Hg$_{2}$SnS$_{4}$ in I-4 by r²SCAN → theoretical density 5.95 g cm⁻³, decomposition energy (negative if stable) 43 meV atom⁻¹, cohesive energy (E$_{coh}$) 2.59 eV atom⁻¹
CuZnMn$_{3}$O$_{8}$ in Cm by GGA-PBE → theoretical density 5.17 g cm⁻³, decomposition energy (negative if stable) 7 meV atom⁻¹, cohesive energy (E$_{coh}$) 4.65 eV atom⁻¹
B$_{2}$P$_{2}$O$_{7}$F$_{2}$ in C2 by r²SCAN → theoretical density 2.61 g cm⁻³, decomposition energy (negative if stable) 24 meV atom⁻¹, cohesive energy (E$_{coh}$) 5.68 eV atom⁻¹
LiTi2C in P63/mmc by r²SCAN → theoretical density 3.09 g cm⁻³, decomposition energy (negative if stable) 137 meV atom⁻¹, cohesive energy (E$_{coh}$) 5.06 eV atom⁻¹, DOS at the Fermi level 0.33 per eV per atom
Na$_{3}$LiGe$_{2}$O$_{6}$ in C2/m by r²SCAN → theoretical density 4.47 g cm⁻³, decomposition energy (negative if stable) 27 meV atom⁻¹, cohesive energy (E$_{coh}$) 4.44 eV atom⁻¹
CaCP$_{2}$ in R-3m by r²SCAN → theoretical density 1.751 g cm⁻³, mean distance to the closest neighbouring atom 1.966 Å, a 4.600 Å, lattice parameter c 17.70 Å, first-shell ⟨d⟩ at the P site 1.633 Å
Rb$_{2}$TlCrF$_{6}$ in Fm-3m by r2SCAN+U → theoretical density 4.89 g cm⁻³
D022-TiGa$_{3}$ by r²SCAN → theoretical density 6.91 g cm⁻³, decomposition energy (negative if stable) -35 meV atom⁻¹, cohesive energy (E$_{coh}$) 3.70 eV atom⁻¹, DOS at the Fermi level 0.33 per eV per atom
NaLi$_{2}$TaSe$_{4}$ in I-42m by r²SCAN → theoretical density 4.11 g cm⁻³, cohesive energy (E$_{coh}$) 3.96 eV atom⁻¹
rock-salt holmium monoselenide in Fm-3m by GGA-PBE → theoretical density 8.63 g cm⁻³, decomposition energy (negative if stable) -114 meV atom⁻¹, DOS at the Fermi level 0.50 per eV per atom
K$_{3}$CuCoO$_{4}$ in P-1 by r²SCAN → theoretical density 2.96 g cm⁻³, decomposition energy (negative if stable) 69 meV atom⁻¹, cohesive energy (E$_{coh}$) 3.80 eV atom⁻¹
Cr3Si-type V$_{3}$Ge by GGA-PBEsol → theoretical density 7.183 g cm⁻³, mean distance to the closest neighbouring atom 2.423 Å, a 4.706 Å, avg. NN distance at the Ge site (12 neighbors) 2.631 Å [experiment: a = 4.769 Å (beta-W type (A15), X-ray diffraction)]
Ti5Te4 in I4/m by r²SCAN → theoretical density 6.18 g cm⁻³, decomposition energy (negative if stable) -72 meV atom⁻¹, cohesive energy (E$_{coh}$) 4.39 eV atom⁻¹
UHg2Zn2 in I4/mmm by GGA-PBE → theoretical density 11.57 g cm⁻³, cohesive energy (E$_{coh}$) 1.57 eV atom⁻¹, DOS at the Fermi level 0.89 per eV per atom
Ta$_{2}$Mo$_{2}$O$_{11}$ in R-3m by r2SCAN+U → theoretical density 5.12 g cm⁻³, decomposition energy (negative if stable) -3 meV atom⁻¹
Li$_{3}$Ga$_{8}$ in Immm by GGA-PBE → theoretical density 4.60 g cm⁻³, decomposition energy (negative if stable) 78 meV atom⁻¹, cohesive energy (E$_{coh}$) 2.48 eV atom⁻¹, DOS at the Fermi level 0.32 per eV per atom
ordered AuI$_{0.75}$Cl$_{0.25}$ in Cmm2 by rev-vdW-DF2 → theoretical density 8.13 g cm⁻³, decomposition energy (negative if stable) 22 meV atom⁻¹
TaAs (tantalum arsenide) in I4$_{1}$md by GGA-PBEsol → theoretical density 12.43 g cm⁻³, mean distance to the closest neighbouring atom 2.597 Å, a 3.432 Å, lattice parameter c 11.60 Å, avg. NN distance at the As site (6 neighbors) 2.604 Å [experiment: a = 3.435, c = 11.641 Å (body-centred tetragonal NbAs type, literature crystal structure determination)]
Ba$_{4}$CeO$_{6}$ in R-3c by r²SCAN → theoretical density 6.13 g cm⁻³, decomposition energy (negative if stable) 39 meV atom⁻¹, cohesive energy (E$_{coh}$) 5.68 eV atom⁻¹
chalcopyrite copper aluminum telluride by GGA-PBE → theoretical density 5.11 g cm⁻³, decomposition energy (negative if stable) -37 meV atom⁻¹, cohesive energy (E$_{coh}$) 3.29 eV atom⁻¹ [experiment: density 5.5 g/cm³ (chalcopyrite)]
BaBiO$_{2}$I in Cmcm by r²SCAN → theoretical density 6.56 g cm⁻³, cohesive energy (E$_{coh}$) 4.27 eV atom⁻¹
Ag$_2$I$_6$Pd in C2/m by r2SCAN+rVV10 → theoretical density 5.97 g cm⁻³, decomposition energy (negative if stable) 64 meV atom⁻¹, cohesive energy (E$_{coh}$) 2.29 eV atom⁻¹
TaV$_{2}$PN in Cmcm by r²SCAN → theoretical density 9.15 g cm⁻³, decomposition energy (negative if stable) 114 meV atom⁻¹, cohesive energy (E$_{coh}$) 6.07 eV atom⁻¹, DOS at the Fermi level 0.64 per eV per atom
Ni$_{4}$SiP$_{7}$ in P1 by r²SCAN → theoretical density 4.48 g cm⁻³, cohesive energy (E$_{coh}$) 4.23 eV atom⁻¹, DOS at the Fermi level 0.324 per eV per atom